DFT results

cubic BiPdTe (P2₁3, No. 198); r²SCAN+rVV10; heat capacity Cv at 50 K: 36.6 J/(mol K); heat capacity Cv at 100 K: 60.3 J/(mol K); heat capacity Cv at 200 K: 70.8 J/(mol K); heat capacity Cv at 298 K: 72.9 J/(mol K); heat capacity Cv at 600 K: 74.4 J/(mol K); heat capacity Cv at 1000 K: 74.7 J/(mol K)
rhombohedral Hf₂ZrC₂ (R3̄m, No. 166); DFT (r2SCAN); heat capacity Cv at 50 K: 20.5 J/(mol K); heat capacity Cv at 100 K: 50.0 J/(mol K); heat capacity Cv at 200 K: 81.5 J/(mol K); heat capacity Cv at 298 K: 99.0 J/(mol K); heat capacity Cv at 600 K: 117.0 J/(mol K); heat capacity Cv at 1000 K: 122.0 J/(mol K)
monoclinic Ni₃Sn₄ (C2/m, No. 12); DFT (r2SCAN); heat capacity Cv at 50 K: 59.5 J/(mol K); heat capacity Cv at 100 K: 123.2 J/(mol K); heat capacity Cv at 200 K: 158.9 J/(mol K); heat capacity Cv at 298 K: 167.3 J/(mol K); heat capacity Cv at 600 K: 172.9 J/(mol K); heat capacity Cv at 1000 K: 173.6 J/(mol K); vs experiment: heat capacity = 177 J/(mol K) (polycrystal, 295 K, differential scanning calorimetry)
cubic Fe₁₅Co (Pm3̄m, No. 221); DFT (r2SCAN); heat capacity Cv at 50 K: 48 J/(mol K); heat capacity Cv at 100 K: 189 J/(mol K); heat capacity Cv at 200 K: 323 J/(mol K); heat capacity Cv at 298 K: 362 J/(mol K); heat capacity Cv at 600 K: 389 J/(mol K); heat capacity Cv at 1000 K: 395 J/(mol K)
filled skutterudite ThOs₄As₁₂; DFT (r2SCAN); heat capacity Cv at 50 K: 92 J/(mol K); heat capacity Cv at 100 K: 241 J/(mol K); heat capacity Cv at 200 K: 362 J/(mol K); heat capacity Cv at 298 K: 394 J/(mol K); heat capacity Cv at 600 K: 416 J/(mol K); heat capacity Cv at 1000 K: 422 J/(mol K)
monoclinic LiErW₂O₈ (P2/c, No. 13); DFT (r2SCAN); heat capacity Cv at 50 K: 40 J/(mol K); heat capacity Cv at 100 K: 96 J/(mol K); heat capacity Cv at 200 K: 176 J/(mol K); heat capacity Cv at 298 K: 221 J/(mol K); heat capacity Cv at 600 K: 272 J/(mol K); heat capacity Cv at 1000 K: 289 J/(mol K)
glauberite (Na₂Ca(SO₄)₂); DFT (r2SCAN); heat capacity Cv at 50 K: 51 J/(mol K); heat capacity Cv at 100 K: 116 J/(mol K); heat capacity Cv at 200 K: 182 J/(mol K); heat capacity Cv at 298 K: 222 J/(mol K); heat capacity Cv at 600 K: 282 J/(mol K); heat capacity Cv at 1000 K: 307 J/(mol K)
monoclinic NaAg(CN)₂ (C2/c, No. 15); DFT (r2SCAN); heat capacity Cv at 50 K: 37.2 J/(mol K); heat capacity Cv at 100 K: 70.8 J/(mol K); heat capacity Cv at 200 K: 107.4 J/(mol K); heat capacity Cv at 298 K: 120.0 J/(mol K); heat capacity Cv at 600 K: 132.0 J/(mol K); heat capacity Cv at 1000 K: 139.2 J/(mol K)
tetragonal Al₂GeTe (I4̄2d, No. 122); r²SCAN+rVV10; heat capacity Cv at 50 K: 28.0 J/(mol K); heat capacity Cv at 100 K: 54.4 J/(mol K); heat capacity Cv at 200 K: 81.2 J/(mol K); heat capacity Cv at 298 K: 90.4 J/(mol K); heat capacity Cv at 600 K: 97.2 J/(mol K); heat capacity Cv at 1000 K: 98.8 J/(mol K)
Sr2TiO3F2 (P4/nmm); DFT (r2SCAN); heat capacity Cv at 50 K: 32.0 J/(mol K); heat capacity Cv at 100 K: 81.6 J/(mol K); heat capacity Cv at 200 K: 139.2 J/(mol K); heat capacity Cv at 298 K: 164.8 J/(mol K); heat capacity Cv at 600 K: 188.8 J/(mol K); heat capacity Cv at 1000 K: 195.2 J/(mol K)
monoclinic ordered In₀.₅Ga₀.₅F₂ (C2/c, No. 15); DFT (r2SCAN); heat capacity Cv at 50 K: 18.9 J/(mol K); heat capacity Cv at 100 K: 36.9 J/(mol K); heat capacity Cv at 200 K: 56.7 J/(mol K); heat capacity Cv at 298 K: 64.8 J/(mol K); heat capacity Cv at 600 K: 72.0 J/(mol K); heat capacity Cv at 1000 K: 73.8 J/(mol K)
tetragonal Ga₂TeS₂ (I4₁md, No. 109); r²SCAN+rVV10; heat capacity Cv at 50 K: 37.5 J/(mol K); heat capacity Cv at 100 K: 69.0 J/(mol K); heat capacity Cv at 200 K: 102.0 J/(mol K); heat capacity Cv at 298 K: 113.5 J/(mol K); heat capacity Cv at 600 K: 121.5 J/(mol K); heat capacity Cv at 1000 K: 123.5 J/(mol K)
RbLu(SO4)2 (P2/c); DFT (r2SCAN); heat capacity Cv at 50 K: 52 J/(mol K); heat capacity Cv at 100 K: 106 J/(mol K); heat capacity Cv at 200 K: 163 J/(mol K); heat capacity Cv at 298 K: 199 J/(mol K); heat capacity Cv at 600 K: 258 J/(mol K); heat capacity Cv at 1000 K: 282 J/(mol K)
rhombohedral LaCr₄Se₈ (R3̄m, No. 166); DFT (r2SCAN); heat capacity Cv at 50 K: 105 J/(mol K); heat capacity Cv at 100 K: 216 J/(mol K); heat capacity Cv at 200 K: 289 J/(mol K); heat capacity Cv at 298 K: 307 J/(mol K); heat capacity Cv at 600 K: 320 J/(mol K); heat capacity Cv at 1000 K: 322 J/(mol K)
orthorhombic Cd₂ZnSe₃ (Imm2, No. 44); r²SCAN+rVV10; heat capacity Cv at 50 K: 60.6 J/(mol K); heat capacity Cv at 100 K: 107.4 J/(mol K); heat capacity Cv at 200 K: 136.2 J/(mol K); heat capacity Cv at 298 K: 143.4 J/(mol K); heat capacity Cv at 600 K: 148.2 J/(mol K); heat capacity Cv at 1000 K: 148.8 J/(mol K)
HgIn2S4 (Fd-3m); DFT (r2SCAN); heat capacity Cv at 50 K: 54.6 J/(mol K); heat capacity Cv at 100 K: 103.6 J/(mol K); heat capacity Cv at 200 K: 148.4 J/(mol K); heat capacity Cv at 298 K: 161.7 J/(mol K); heat capacity Cv at 600 K: 171.5 J/(mol K); heat capacity Cv at 1000 K: 173.6 J/(mol K)
tetragonal ordered BeTe₀.₆Se₀.₄ (I4̄m2, No. 119); DFT (r2SCAN); heat capacity Cv at 50 K: 10.4 J/(mol K); heat capacity Cv at 100 K: 20.6 J/(mol K); heat capacity Cv at 200 K: 33.8 J/(mol K); heat capacity Cv at 298 K: 40.8 J/(mol K); heat capacity Cv at 600 K: 47.2 J/(mol K); heat capacity Cv at 1000 K: 48.8 J/(mol K)
tetragonal Ta₂RuPtSn₂ (I4̄2d, No. 122); DFT (r2SCAN); heat capacity Cv at 50 K: 43.2 J/(mol K); heat capacity Cv at 100 K: 99.6 J/(mol K); heat capacity Cv at 200 K: 133.8 J/(mol K); heat capacity Cv at 298 K: 142.2 J/(mol K); heat capacity Cv at 600 K: 147.6 J/(mol K); heat capacity Cv at 1000 K: 148.8 J/(mol K)
K2Zr(NH2)6 (R-3c); DFT (r2SCAN); heat capacity Cv at 50 K: 67 J/(mol K); heat capacity Cv at 100 K: 128 J/(mol K); heat capacity Cv at 200 K: 218 J/(mol K); heat capacity Cv at 298 K: 279 J/(mol K); heat capacity Cv at 600 K: 363 J/(mol K); heat capacity Cv at 1000 K: 414 J/(mol K)
rhombohedral BaMg₂(PO₄)₂ (R3̄, No. 148); DFT (r2SCAN); heat capacity Cv at 50 K: 30 J/(mol K); heat capacity Cv at 100 K: 81 J/(mol K); heat capacity Cv at 200 K: 164 J/(mol K); heat capacity Cv at 298 K: 214 J/(mol K); heat capacity Cv at 600 K: 282 J/(mol K); heat capacity Cv at 1000 K: 307 J/(mol K)
1T-Gd₂CCl₂; r²SCAN+rVV10; heat capacity Cv at 50 K: 32.5 J/(mol K); heat capacity Cv at 100 K: 72.5 J/(mol K); heat capacity Cv at 200 K: 103.5 J/(mol K); heat capacity Cv at 298 K: 113.5 J/(mol K); heat capacity Cv at 600 K: 121.5 J/(mol K); heat capacity Cv at 1000 K: 123.5 J/(mol K)
triclinic FeMo₃S₄ (P1̄, No. 2); DFT (r2SCAN); heat capacity Cv at 50 K: 27.2 J/(mol K); heat capacity Cv at 100 K: 83.2 J/(mol K); heat capacity Cv at 200 K: 151.2 J/(mol K); heat capacity Cv at 298 K: 175.2 J/(mol K); heat capacity Cv at 600 K: 192.8 J/(mol K); heat capacity Cv at 1000 K: 196.8 J/(mol K)
Sr2AlGeP (P21/m); r²SCAN+rVV10; heat capacity Cv at 50 K: 42.5 J/(mol K); heat capacity Cv at 100 K: 80.0 J/(mol K); heat capacity Cv at 200 K: 107.5 J/(mol K); heat capacity Cv at 298 K: 116.0 J/(mol K); heat capacity Cv at 600 K: 122.5 J/(mol K); heat capacity Cv at 1000 K: 124.0 J/(mol K)
orthorhombic AgCu₂PS₄ (Pmn2₁, No. 31); DFT (r2SCAN); heat capacity Cv at 50 K: 56.0 J/(mol K); heat capacity Cv at 100 K: 105.6 J/(mol K); heat capacity Cv at 200 K: 157.6 J/(mol K); heat capacity Cv at 298 K: 177.6 J/(mol K); heat capacity Cv at 600 K: 193.6 J/(mol K); heat capacity Cv at 1000 K: 197.6 J/(mol K)
monoclinic Cu₂HfTe₂Se (C2/m, No. 12); DFT (r2SCAN); heat capacity Cv at 50 K: 60.6 J/(mol K); heat capacity Cv at 100 K: 111.6 J/(mol K); heat capacity Cv at 200 K: 138.0 J/(mol K); heat capacity Cv at 298 K: 144.0 J/(mol K); heat capacity Cv at 600 K: 148.2 J/(mol K); heat capacity Cv at 1000 K: 149.4 J/(mol K)
MgInGaF6 (P312); DFT (r2SCAN); heat capacity Cv at 50 K: 50.4 J/(mol K); heat capacity Cv at 100 K: 96.3 J/(mol K); heat capacity Cv at 200 K: 160.2 J/(mol K); heat capacity Cv at 298 K: 189.0 J/(mol K); heat capacity Cv at 600 K: 214.2 J/(mol K); heat capacity Cv at 1000 K: 220.5 J/(mol K)
hexagonal La₃MnAlS₇ (P6₃, No. 173); DFT (r2SCAN); heat capacity Cv at 50 K: 74 J/(mol K); heat capacity Cv at 100 K: 169 J/(mol K); heat capacity Cv at 200 K: 248 J/(mol K); heat capacity Cv at 298 K: 274 J/(mol K); heat capacity Cv at 600 K: 293 J/(mol K); heat capacity Cv at 1000 K: 296 J/(mol K)
YNiSn (Pnma); DFT (r2SCAN); heat capacity Cv at 50 K: 26.7 J/(mol K); heat capacity Cv at 100 K: 54.0 J/(mol K); heat capacity Cv at 200 K: 68.7 J/(mol K); heat capacity Cv at 298 K: 72.0 J/(mol K); heat capacity Cv at 600 K: 74.1 J/(mol K); heat capacity Cv at 1000 K: 74.7 J/(mol K)
Hf4CoP (P4/mcc); DFT (r2SCAN); heat capacity Cv at 50 K: 54.0 J/(mol K); heat capacity Cv at 100 K: 104.4 J/(mol K); heat capacity Cv at 200 K: 135.0 J/(mol K); heat capacity Cv at 298 K: 142.8 J/(mol K); heat capacity Cv at 600 K: 147.6 J/(mol K); heat capacity Cv at 1000 K: 148.8 J/(mol K)
K2Mg2Si2O7 (P-31m); DFT (r2SCAN); heat capacity Cv at 50 K: 21 J/(mol K); heat capacity Cv at 100 K: 83 J/(mol K); heat capacity Cv at 200 K: 178 J/(mol K); heat capacity Cv at 298 K: 230 J/(mol K); heat capacity Cv at 600 K: 291 J/(mol K); heat capacity Cv at 1000 K: 311 J/(mol K)
monoclinic Na₃Mg₂UTe₆ (C2/m, No. 12); r²SCAN+rVV10; heat capacity Cv at 50 K: 140 J/(mol K); heat capacity Cv at 100 K: 235 J/(mol K); heat capacity Cv at 200 K: 281 J/(mol K); heat capacity Cv at 298 K: 290 J/(mol K); heat capacity Cv at 600 K: 298 J/(mol K); heat capacity Cv at 1000 K: 299 J/(mol K)
Th2S3-type Ti₂O₃; r²SCAN+U; heat capacity Cv at 50 K: 4.0 J/(mol K); heat capacity Cv at 100 K: 23.5 J/(mol K); heat capacity Cv at 200 K: 67.5 J/(mol K); heat capacity Cv at 298 K: 91.5 J/(mol K); heat capacity Cv at 600 K: 115.0 J/(mol K); heat capacity Cv at 1000 K: 121.0 J/(mol K); vs experiment: Ti2O3 (R-3c): heat capacity = 23.27 cal/(mol K) (298 K)